Pb₄Zn₂Se₅Te (#164) | DFT-r2SCAN | E_f -0.5 eV per atom
CsKCl₂F₂ (#107) | DFT-r2SCAN | NN Cl–Cl separation 2.10 angstrom | distance between the nearest chlorine and fluorine atoms 2.19 angstrom | distance between the nearest potassium and fluorine atoms 2.51 angstrom | distance between the nearest cesium and fluorine atoms 2.91 angstrom
cotunnite-type BaH₂ | vdW-DF2 | E_f -0.7 eV per atom; vs measured: formation enthalpy -178.7 kJ/mol (298 K, standard enthalpy quoted from the National Bureau of Standards tables)
fcc Ir, +1.6% biaxial strain in (111), no Poisson relaxation | HSEsol | computed band gap 0.0 eV; vs measured: unstrained Ir (Fm-3m): band gap 0 eV (a metal, no gap)
RbLiU₂S₅ (#140) | DFT-r2SCAN | distance between the nearest lithium and sulfur atoms 2.40 angstrom | distance between the nearest uranium and sulfur atoms 2.70 angstrom | distance between the nearest rubidium and sulfur atoms 3.48 angstrom
Sc4Mo2Si3C3 (C2/c) | DFT-r2SCAN | mean Sc Bader volume 10.2 Å³ | mean Mo Bader volume 14.0 Å³ | mean Si Bader volume 22.1 Å³ | mean C Bader volume 13.4 Å³
Y₂InP (#166) | r2SCAN+rVV10 | reflectance (λ = 450 nm) 39 % | reflectance (λ = 550 nm) 43 % | reflectance (λ = 633 nm) 40 % | reflectance (λ = 650 nm) 40 %
Hf2CrN3 (Immm) | DFT-PBEsol | bulk modulus B 264 GPa
NbNiB₃ (#63) | DFT-r2SCAN | interband part of Im ε(ω) at a photon energy of 3 eV 15 | interband part of Im ε(ω) at a photon energy of 5 eV 9.6
La3Si5 (Cmcm) | DFT-r2SCAN | mean La Bader volume 22.8 Å³ | mean Si Bader volume 22.5 Å³
Zr2TiGeO8 (Imm2), neutral O interstitial, 36-atom cell | DFT-r2SCAN | maximum host-atom displacement 0.545 angstrom
TiMn₂Co₅ (#139) | DFT-r2SCAN | interband part of Im ε(ω) at a photon energy of 3 eV 21 | interband part of Im ε(ω) at a photon energy of 5 eV 7.6
K₄ThPu₃Se₈ (#166) | r2SCAN+rVV10 | net magnetic moment μ 1.0 μ_B/atom
Ge(SO₃)₂ (#14), germanium-site silicon, in the growth limit that most favours this defect | r2SCAN with HSE06 band edges (remark: further charges may be stable) | formation energy for EF in the middle of the band gap 0.62 eV
Zr₄Rh₄SbAs₃ (#215), [001] axis strained uniaxially by -0.75% | OFR2 (remark: doubtful) | average electron effective mass 0.35 m0
Ti₃NbIn₂ (#164) | DFT-r2SCAN | reflectance (λ = 450 nm) 51 % | reflectance (λ = 550 nm) 56 % | reflectance (λ = 633 nm) 58 % | reflectance (λ = 650 nm) 58 %